Computed values

According to r²SCAN, LaMg2Pd4Al (space group R-3m) has an interband imaginary permittivity ε″ at 3 eV of 7.0 and an interband imaginary permittivity ε″ at 5 eV of 5.0.
According to r2SCAN+rVV10 shifted to the HSE06 gap, C10S2Cl6 (space group #7) has a long-wavelength refractive index of 2.10, an optical permittivity ε_opt of 4.41, a refractive index at 589 nm of 2.29, a Δn (long-wavelength limit) of 0.526, a refractive-index anisotropy at 589 nm of 0.685 and an absorption threshold for vertical transitions at α = 1 μm⁻¹ of 2.73 eV.
According to r2SCAN+rVV10, C10H7BF2 (space group #14) has an energy above the ground-state hull of 125 meV atom⁻¹, a cohesive energy per atom of 5.47 eV atom⁻¹ and a crystal density of 1.51 g/cc.
According to r²SCAN, BaSrGa4 (space group P6/mmm) has an average Bader charge of Ba of 1.22 e, an average Bader charge of Sr of 1.39 e and an average Bader charge of Ga of -0.65 e.
At the r²SCAN level, Hf6O (space group R-3) shows a NN Hf–O separation of 2.26 Å.
According to HSE06, the (101) surface of SrNi2Si2 (space group I4/mmm) (3.7 Å film) has a work function φ of 4.5 eV.
According to derived from AMSET without the carriers' screening of phonons (r2SCAN's bands fitted to HSE06's, with spin-orbit coupling), and from the phonons' Boltzmann equation (r2SCAN+rVV10), In3AsSe6 (space group #2) has a maximum p-type thermoelectric figure of merit at 600 K (κ_L scaled from 300 K) of 0.56.
At the HSE06 level, ordered K2LiAl0.5Ga0.5P2 (space group #23) (at 4 GPa) (remark: doubtful) shows an effective mass of electrons of 0.73 m0.
At the PBEsol level, HgAlSI (space group #156) (remark: doubtful: it relaxed to a cell whose proportions differ from the given one's by over 8%) shows a cell volume per atom of 29 Å3/atom.
At the r²SCAN level, Cu3Ag (space group C2/m) shows a 3d-projected local density of states at the Fermi level per eV per copper atom of 0.097 and a 4d-projected local density of states at the Fermi level per eV per silver atom of 0.052.
At the HSE06 + SOC level, holes in Ga2P3O9F3 (space group P63/m) (remark: The holes are so heavy that they may hop rather than move in bands, which the calculation assumes) shows a peak relaxation-time-normalized power factor at 300 K of 4.7 ×10¹⁰ W/(m K² s), a peak relaxation-time-normalized power factor at 600 K of 4.8 ×10¹⁰ W/(m K² s) and a peak relaxation-time-normalized power factor at 900 K of 5.0 ×10¹⁰ W/(m K² s).
According to HSE06+BSE, RbInO2 (space group R3m) has a refractive index at 589 nm including excitonic effects of 2.069.
According to r2SCAN+rVV10 shifted to the HSE06 gap, C16H12CdN10O6 (space group #2) has a long-wavelength refractive index of 1.86, an optical permittivity ε_opt of 3.47, a refractive index at 589 nm of 1.96, a Δn (long-wavelength limit) of 0.662, a refractive-index anisotropy at 589 nm of 0.829 and an absorption threshold for vertical transitions at α = 1 μm⁻¹ of 3.18 eV.
According to r2SCAN+rVV10, ordered Bi2Te2.5S0.5 (space group #8) has an E_form of the lowest-energy stoichiometric antisite pair of 1.16 eV.
According to HSEsol, rubidium iron molybdate (RbFeMo2O8) (space group #164) has a Fe spin magnetic moment m_s of 4.05 μ_B. In the lab, RbFeMo2O8 (P-3) shows an ordered moment of 3.9 μB (for Fe).
According to PBEsol+SOC, Co4Ni4N (space group #139) has a near-Fermi-level density of states (DOS, window half-width ≈ 0.2 eV) of 1.423 states/eV per atom, a largest atomic spin magnetic moment of 1.228 μ_B and a largest orbital moment magnitude on any atom of 0.063 μ_B.
At the PET-OMat-S (machine-learned potential) level, ordered Ba0.5Sr0.5Se0.25S0.25Te0.5 (space group #25) (1 + 1 superlattice) shows an E_form of -1.9 eV atom⁻¹.
According to HSE06, Tl3ErBr6 (space group #5) (remark: 4f levels left out) has a calculated band gap of 3.9 eV.
At the HSE06 level, Zr2Ag2AlGa (space group P-6m2) shows a cell volume per atom of 18 Å3/atom.
According to SCAN, In3Al3P2As4 (space group P3m1) (remark: doubtful: it includes the strain energy of another functional's geometry) has an E_form of -0.5 eV atom⁻¹.
At the r2SCAN+rVV10 level, K4Y3MnTe8 (space group #166) shows a DOS at the Fermi level of 0.23 per eV per atom.
According to r²SCAN, the (310) surface of gamma-Si3N4 (space group Fd-3m) has a surface formation energy of 3.1 J/m². Measurements on Si3N4 (phase not stated) find a mean surface energy of 1.8 J/m² (clean powder).
At the r²SCAN level, Fe2CuAl (space group #139) shows a zz component of the Fe electric-field-gradient tensor in its principal axis system of 4.12 ×10²¹ V/m², a Fe-site field-gradient asymmetry parameter of 0.00, a zz component of the Cu electric-field-gradient tensor in its principal axis system of -4.54 ×10²¹ V/m², a Cu-site field-gradient asymmetry parameter of 0.00, a Cu quadrupolar coupling constant C_Q (absolute value) of 24.2 MHz and a highest ν_NQR(Cu) of 12.1 MHz.
According to LDA, LaPt2Au2 (space group Immm) (remark: doubtful: it includes the strain energy of another functional's geometry) has a mixing enthalpy with respect to I4/mmm LaAu4 and I4/mmm LaPt4 of -20.89 meV atom⁻¹.
At the GLLB-SC level, BaSrTe2 (space group P4/mmm) shows a calculated band gap of 3.3 eV.
At the r²SCAN level, the (010) surface plane of CaNiIn4 (space group #63) (outermost layer 2 In, subsurface In) shows a work function φ of 4.0 eV.
At the r2SCAN+U+rVV10 level, C6H12K2MnN8O16 (space group #2) shows a m_h* (3° from b) of 3.2 m0 and a m* of holes at 9° from the normal to (100) of 35 m0.
According to r2SCAN+rVV10, Rb2PbUTe4 (space group P2/m) has a zz component of the Pb electric-field-gradient tensor in its principal axis system of 4.43 ×10²¹ V/m² and a Pb-site field-gradient asymmetry parameter of 0.45.
At the r2SCAN+rVV10 with HSE06 band edges level, the Se self-interstitial in ordered Cd0.25Zn0.75Se (space group #38) shows a zero-phonon energy for electron capture at a centre of charge +1 of 1.84 eV, a d_FC (electron capture, initial charge state +1) of 0.31 eV, an average vibrational quantum for electron capture by a centre of charge +1 of 22 meV, a S (Huang–Rhys, lower bound) for e⁻ capture at q = +1 of 14.3, a classical barrier for nonradiative electron capture in the +1 charge state of 1.90 eV and a free-to-bound emission peak (radiative electron capture, initial q = +1) of 1.53 eV.
At the PET-OMat-S (machine-learned potential) level, D019 Fe3Sn (space group P63/mmc) (-1% uniaxial strain along [1-100]) shows a lowest optical phonon frequency at Γ (imaginary shown as negative) of 109.6 cm^-1.
According to r²SCAN, Gd3N2S (space group #164) has a reflection dip wavelength λ_dip of 610 nm and a reflectivity at the dip wavelength of 12 %.
According to r²SCAN, Ca5Sn2P6 (space group Pbam) has a stiffness matrix element C44 of 24.7 GPa, a stiffness matrix element C55 of 28.2 GPa and a stiffness matrix element C66 of 45.1 GPa.